| formula | symmetry | system | experiment | functional | remark | calculated VBM–CBM gap [eV] |
|---|---|---|---|---|---|---|
| AlAgS2 | P63/mmc, No. 194 | - | AlAgS2 (I-42d): band gap = 3.13 eV (single crystal, room-temperature gap) | HSE06 | - | 2.60 |
| In3Tl2At5 | C2/m, No. 12 | - | - | r2SCAN+rVV10 | - | 1.07 |
| C9H4Br3N | P21/c | - | - | r2SCAN+rVV10 | - | 2.91 |
| IrNi | Pmma, No. 51 | - | - | r2SCAN | - | 0.00 |
| Al4Fe3Mn | P4/mmm, No. 123 | spin polarisation off | - | r2SCAN | - | 0.00 |
| Ru2MoMg | P4/mmm, No. 123 | - | - | PBEsol+SOC | - | 0.00 |
| Sm2S3 | Pnma, No. 62 | - | band gap = 1.71 eV (orthorhombic) | HSE06+D3 | 4f levels left out | 1.36 |
| Sr2PtCmO6 | P21/c, No. 14 | - | - | HSE06 | - | 0.00 |